Simulation summary

alpha-CrF4 (P4_2/mnm) was studied in r2SCAN+U+rVV10 and HSE06, where its centre of the most intense infrared absorption band equals 523 cm-1, its intensity of the strongest infrared line equals 715 km/mol, its ΣI_IR equals 1811 km/mol and its highest infrared-active longitudinal optical mode frequency equals 845 cm-1.
Within r2SCAN, delta-Ni2Al3 is found to have a mean phonon frequency ⟨ω⟩ for Ni atoms of 210 cm-1 and a mean phonon frequency ⟨ω⟩ for Al atoms of 289 cm-1.
Within r2SCAN+U, La4Zn3O9 (Pnma) is found to have a cell volume per atom of 13.9 Å3/atom.
Within HSE06+SOC, the MgZnO (Mg fraction 0.1875)/ZnO heterojunction, strained to ZnO (0001) is found to have a conduction band lineup (ZnO measured from Mg0.1875Zn0.8125O) of -0.268 eV, a calculated band gap of Mg0.1875Zn0.8125O of 2.857 eV and a calculated band gap of ZnO of 2.472 eV.
Within r2SCAN+rVV10, Cr2AlC(0001) on In2Si2O7(110) (remark: this method failed a lab check: work of separation) is found to have a W_sep of 2.56 J/m^2.
Within r2SCAN, Ba3 Ga9 Pd2 (Immm) is found to have a R(450 nm) of 54 %, a R(550 nm) of 57 %, a R(633 nm) of 59 % and a R(650 nm) of 59 %.
Au3 Ca5 (I4/mcm) was studied in r2SCAN, where its incompressibility equals 42 GPa.
Nb1 Sn2 (Fddd) was studied in r2SCAN, where its incompressibility equals 104 GPa.
Within r2SCAN, As1 Cl2 Pr3 S5 (Cc) (temperature: 600 K) is found to have a median phonon MFP for thermal transport of 12 nm, a median group velocity of heat-carrying phonons of 2.3 km/s and a τ_median of heat-conducting phonons of 4.9 ps.
Substitutional Cd on the Pd site in Cu1 Pd2 Sc1 (P4/mmm) (site fraction 1/16) was studied in vdW-DF3-opt2 (remark: doubtful: it includes the strain energy of another functional's geometry), where its energy of substitution equals 2.33 eV.
ordered Cs1.5Rb0.5CuP (Pm) (-2.4% (100) biaxial strain) was studied in PBEsol, where its E(ε) − E(0) equals 1.812 meV/atom and its half-trace of the in-plane stress tensor (compression negative) equals -0.382 GPa.
C (Fd-3m) was studied in r2SCAN, where its G-modulus equals 548 GPa and its Young's modulus of elasticity equals 1171 GPa. When it is measured, the shear modulus is 535.1 GPa (single crystal, 0 K) and the Young's modulus is 1180 GPa (diamond, polycrystal, CVD diamond).